Mg5ZnO6 [C2/m] by DFT (r2SCAN) => theoretical smallest direct gap 4.85 eV
As1 B4 P3 [No. 31] by hybrid DFT (HSE06) => theoretical smallest direct gap 1.82 eV, ρ_calc 3.64 g cm⁻³
Ag1 Cd1 Cs2 F6 [No. 139] by DFT (r2SCAN) => theoretical smallest direct gap 1.00 eV
Bi2MnScO6 [P-1] by hybrid DFT (HSE06) => theoretical smallest direct gap 2.95 eV
Ca1 Hf1 O5 Si1 [No. 15] by hybrid DFT (HSE06) => theoretical smallest direct gap 6.73 eV, theoretical energy gap including spin-orbit interaction 6.69 eV, theoretical E_g^dir (with SOC) 6.71 eV
Ac3Ta2N5S2 [I4/mmm] by hybrid DFT (HSE06) => theoretical smallest direct gap 1.34 eV, theoretical energy gap including spin-orbit interaction 1.08 eV, theoretical E_g^dir (with SOC) 1.16 eV
Al1 F6 N1 O1 Zn1 [No. 46] by HSE06+D3 => theoretical smallest direct gap 3.89 eV, ρ_calc 3.11 g cm⁻³, energy above the lowest-energy combination of other phases -2 meV/atom
K3 La3 O8 Zr1 [No. 166] by hybrid DFT (HSE06) => theoretical smallest direct gap 5.01 eV, theoretical energy gap including spin-orbit interaction 4.93 eV
ordered InAs0.25P0.75 [No. 38] by r2SCAN+rVV10 => theoretical smallest direct gap 0.77 eV
FrRb2SiF7 [P4/mbm] by hybrid DFT (HSE06) => theoretical smallest direct gap 7.23 eV, theoretical energy gap including spin-orbit interaction 7.06 eV, theoretical E_g^dir (with SOC) 7.06 eV
La1 O4 Sb1 [No. 15] by hybrid DFT (HSE06) => theoretical smallest direct gap 4.16 eV, theoretical energy gap including spin-orbit interaction 4.16 eV, theoretical E_g^dir (with SOC) 4.16 eV
As1 Ba2 Bi1 Eu2 O1 [No. 107] by hybrid DFT (HSE06) => theoretical smallest direct gap 0.26 eV
Li2WBr6 [R-3] by hybrid DFT (HSE06) => theoretical smallest direct gap 1.25 eV
Mg2 O5 W1 [No. 63] by hybrid DFT (HSE06) => theoretical smallest direct gap 4.29 eV, theoretical energy gap including spin-orbit interaction 3.88 eV
MgBe2Te3 [Cmc21] by hybrid DFT (HSE06) => theoretical smallest direct gap 3.37 eV
La1 O6 Tl3 [No. 11] by hybrid DFT (HSE06) => theoretical smallest direct gap 1.46 eV
RaLaGaTiO6 [R3] by r2SCANh => theoretical smallest direct gap 4.35 eV, theoretical energy gap including spin-orbit interaction 4.06 eV, ρ_calc 7.70 g cm⁻³, energy above the lowest-energy combination of other phases 73 meV/atom
ordered Zr0.5Ti0.5O2 [No. 65] by hybrid DFT (HSE06) => theoretical smallest direct gap 3.87 eV, theoretical energy gap including spin-orbit interaction 3.68 eV [experimental value: Zr0.5Ti0.5O2 (alloy, Pbcn): band gap 3.65 eV (diffuse reflectance at room temperature)]
α-Bi2Ti4O11 by hybrid DFT (HSE06) => theoretical smallest direct gap 3.95 eV
Cd2 Mg2 Rb1 Sb3 [No. 115] by hybrid DFT (HSE06) => theoretical smallest direct gap 0.98 eV, theoretical energy gap including spin-orbit interaction 0.77 eV, theoretical E_g^dir (with SOC) 0.80 eV
Ba2 Fr1 Nb3 O10 [No. 123] by hybrid DFT (HSE06) => theoretical smallest direct gap 3.18 eV, theoretical energy gap including spin-orbit interaction 2.75 eV, theoretical E_g^dir (with SOC) 3.12 eV
Ca1 Ra1 Si1 [No. 129] by DFT (r2SCAN) => theoretical smallest direct gap 0.25 eV, theoretical energy gap including spin-orbit interaction 0.21 eV
Li2SmGdF8 [I-4] by DFT (r2SCAN) (remark: 4f levels left out) => theoretical smallest direct gap 6.94 eV
Cr1 Fr4 Te4 [No. 121] by hybrid DFT (HSE06) => theoretical smallest direct gap 1.25 eV, theoretical energy gap including spin-orbit interaction 1.09 eV